Simulation summary

[r2SCAN, quasi-harmonic to first order, at constant pressure, with the electrons' part, if any] β-MnS: CP (r²SCAN, T = 300 K) = 45.4 J/(mol K); vs experiment: MnS (Fm-3m): heat capacity 50 J/(mol K) (298 K)
[r2SCAN, harmonic, at constant volume] Nb2TaC3 in P63/mmc, no. 194: r²SCAN-calculated harmonic lattice heat capacity Cv at 298 K = 109.8 J/(mol K)
[r2SCAN] Ag3Sn with Zn substituted for 4 of the 18 Ag atoms and Sb for 3 of the 6 Sn atoms (remark: it fails the test of stability): volume change relative to the constituent elements = -4.05 %, formation energy (E_form) = 0.0661 eV/atom, reaction energy for formation from competing phases = 0.093 eV/atom
[r2SCAN+U] pyrophanite (TiMnO3) in R-3, no. 148: average atomic volume at 300 K = 11.04 Å^3/atom, crystal density (300 K) = 4.54 g/cm³, B_static = 173 GPa, bulk modulus of elasticity at 0 K = 169 GPa, bulk modulus of elasticity at 300 K = 166 GPa, isobaric heat capacity at 300 K = 97.5 J/(mol K); vs experiment: volume 10.89 Å³/atom (diffraction), density 4.54 g/cm³ (pyrophanite), bulk modulus 170 GPa, heat capacity 100.1 J/(mol K) (298 K)
[r2SCAN+rVV10] ZrCl in P-3m1, no. 164: formation energy relative to the convex hull = 74 meV per atom, cohesive energy Ec = 5.16 eV atom⁻¹, electronic DOS g(EF) = 0.40 per eV per atom, band-structure Sommerfeld coefficient γ_band = 1.86 mJ/(mol K²), D_calc = 4.75 g/cm³
[r2SCAN+rVV10] Si0.62La0.38O1.81 glass (remark: a learned potential made the glass): vibrational entropy at 300 K = 2.20 k_B per atom, zero-point energy (ZPE) = 85.5 meV per atom
[PBEsol+DMFT] BaFe2C2 in I4/mmm: Sommerfeld coefficient γ = 8.815 mJ/(mol K²)
[r2SCAN] InAu2Ag3 in C2/c, no. 15: formation energy relative to the convex hull = 95 meV per atom, cohesive energy Ec = 3.01 eV atom⁻¹, electronic DOS g(EF) = 0.30 per eV per atom, band-structure Sommerfeld coefficient γ_band = 4.26 mJ/(mol K²), D_calc = 12.65 g/cm³, DFT+SOC formation energy = -0.038 eV atom⁻¹
[r2SCAN] BaPdP2O8 in C2/m, no. 12: constant-volume heat capacity (Cv, 50 K) = 36 J/(mol K), constant-volume heat capacity (Cv, 100 K) = 84 J/(mol K), constant-volume heat capacity (Cv, 200 K) = 155 J/(mol K), constant-volume heat capacity (Cv, 298 K) = 199 J/(mol K), constant-volume heat capacity (Cv, 600 K) = 260 J/(mol K), constant-volume heat capacity (Cv, 1000 K) = 283 J/(mol K)
[PBEsol+DMFT] CoCu8 in I4/mmm, no. 139: Sommerfeld coefficient γ = 48.402 mJ/(mol K²)
[r2SCAN] Al5Zn in Cmmm, no. 65: formation energy relative to the convex hull = 27 meV per atom, cohesive energy Ec = 3.21 eV atom⁻¹, electronic DOS g(EF) = 0.30 per eV per atom, band-structure Sommerfeld coefficient γ_band = 4.26 mJ/(mol K²), D_calc = 3.52 g/cm³
[r2SCAN] ZnNi14Cr in P4/mmm, no. 123: formation energy relative to the convex hull = 20 meV per atom, cohesive energy Ec = 4.39 eV atom⁻¹, electronic DOS g(EF) = 0.97 per eV per atom, band-structure Sommerfeld coefficient γ_band = 36.5 mJ/(mol K²), D_calc = 9.04 g/cm³
[r2SCAN] VNiRuGe in I-4m2: formation energy relative to the convex hull = 61 meV per atom, cohesive energy Ec = 5.19 eV atom⁻¹, electronic DOS g(EF) = 0.29 per eV per atom, band-structure Sommerfeld coefficient γ_band = 2.72 mJ/(mol K²), D_calc = 9.26 g/cm³
[r2SCAN+rVV10] AuIn5Te8 in C2: vibrational entropy at 50 K = 148 J/(mol K), vibrational entropy at 100 K = 314 J/(mol K), vibrational entropy at 200 K = 529 J/(mol K), vibrational entropy at 298 K = 662 J/(mol K), vibrational entropy at 600 K = 903 J/(mol K), vibrational entropy at 1000 K = 1081 J/(mol K)
[PBEsol+DMFT] GaIr2Ti8(110) slab in C2/m, no. 12, t_film = 4.1 Å: Sommerfeld coefficient γ = 40.34 mJ/(mol K²)
[PBEsol+DMFT] Fe2TaB4 in Immm, no. 71: Sommerfeld coefficient γ = 29.547 mJ/(mol K²)